DFT results

HfMnAuRh in F-43m, in the HfMnRuRh lattice by OFR2 -> density of states within about 0.2 eV of the Fermi level 0.666 states/eV per atom, mean Fermi velocity 5.394 10⁵ m/s, spin polarisation near the Fermi level -20.79 %, largest spin moment on one atom 3.809 μB
alpha-AgGaO₂ in R-3m by PBE0 -> calculated least direct gap 4.18 eV; vs experiment: AgGaO2 (Pna21): band gap 2.2 eV (powder)